Simulation summary

Compound & Symmetry & Theory & Remark & Result \\
\hline
ordered K1.5Na0.5FeO4 & P-3m1 & r2SCAN+U & - & energy above the convex hull 88 meV per atom; density ρ 2.92 g/cc \\
PtTi3S8 & R-3m & r2SCAN+rVV10 & - & energy above the convex hull 63 meV per atom; cohesive energy of the solid 4.97 eV/atom; density ρ 4.16 g/cc; energy of formation including the spin-orbit interaction -1.186 eV/atom \\
Gd6NpO12 & R-3 & r2SCAN & - & energy above the convex hull 0.0 meV per atom; cohesive energy of the solid 6.97 eV/atom; density ρ 8.21 g/cc; energy of formation including the spin-orbit interaction -3.695 eV/atom \\
LiMnP2S6 & C2/c & r2SCAN+rVV10 & - & energy above the convex hull 23 meV per atom; cohesive energy of the solid 3.72 eV/atom; density ρ 2.51 g/cc \\
RbGeBr3 & Pna21 & r2SCAN+rVV10 & - & energy above the convex hull 0.0 meV per atom; cohesive energy of the solid 3.05 eV/atom; density ρ 3.90 g/cc \\
Gd6OsO12 & R-3 & r2SCAN & - & energy above the convex hull 0.0 meV per atom; cohesive energy of the solid 6.71 eV/atom; density ρ 8.23 g/cc; energy of formation including the spin-orbit interaction -3.224 eV/atom \\
C20H10Cl6O2 & P-1 & r2SCAN+rVV10 & - & energy above the convex hull 305 meV per atom; cohesive energy of the solid 5.11 eV/atom; density ρ 1.76 g/cc \\
Ce6Ru2Pb & C2/m & r2SCAN & One compound that might be among its lowest competing phases, Ce5RuPb2 (from Alexandria, space group Pbam, with 16 atoms in its primitive cell), went uncalculated, so the energy above the hull may be too low & energy above the convex hull 13 meV per atom \\
CaFe2SnO6 & R3 & r2SCAN+U & - & energy above the convex hull 44 meV per atom; density ρ 5.29 g/cc; energy of formation including the spin-orbit interaction -2.099 eV/atom \\
cesium hexafluoroarsenate (CsAsF6) & R-3 & r2SCAN & - & energy above the convex hull 0.0 meV per atom; cohesive energy of the solid 3.77 eV/atom; density ρ 3.94 g/cc \\
Cr2P3TeO12 & Cc & r2SCAN+U & - & energy above the convex hull 94 meV per atom; density ρ 3.76 g/cc; energy of formation including the spin-orbit interaction -2.171 eV/atom \\
TlTiVCl6 & C2/c & r2SCAN+U+rVV10 & - & energy above the convex hull 28 meV per atom; density ρ 3.48 g/cc; energy of formation including the spin-orbit interaction -1.611 eV/atom \\